{"compound": "Hf2Ru", "space_group": "P4/mmm", "method": "PBEsol+DMFT", "Sommerfeld parameter γ [mJ/(mol K²)]": 5.454}
{"compound": "Co6Ga5Ge(010) surface", "space_group": "Cmmm", "system": "18.1 Å slab", "method": "PBEsol+DMFT", "Sommerfeld parameter γ [mJ/(mol K²)]": 32.29}
{"compound": "Ti3Ir", "space_group": "Fm-3m", "method": "PBEsol+DMFT", "remark": "not the ground state", "Sommerfeld parameter γ [mJ/(mol K²)]": 21.960, "expt.": "Ti3Ir (Pm-3n): Sommerfeld coefficient = 22.48 mJ/(mol K²) (from the heat capacity, on a polycrystal)"}
{"compound": "Al4Ni3Ag", "space_group": "P-4m2", "system": "uniaxial [001] strain of -0.8%", "method": "PBEsol+DMFT", "Sommerfeld parameter γ [mJ/(mol K²)]": 9.536}
{"compound": "V2Ru", "space_group": "P-3m1", "method": "PBEsol+DMFT", "Sommerfeld parameter γ [mJ/(mol K²)]": 6.150}
{"compound": "LaTi2Ir3", "space_group": "P4/mmm", "method": "PBEsol+DMFT", "Sommerfeld parameter γ [mJ/(mol K²)]": 4.062}
{"compound": "HfZrCoSi2", "space_group": "I-4m2", "method": "PBEsol+DMFT", "Sommerfeld parameter γ [mJ/(mol K²)]": 21.400}
{"compound": "Hf6CoSe2", "space_group": "P-62m", "system": "uniaxial [1-100] strain of +1.6%", "method": "PBEsol+DMFT", "Sommerfeld parameter γ [mJ/(mol K²)]": 11.088}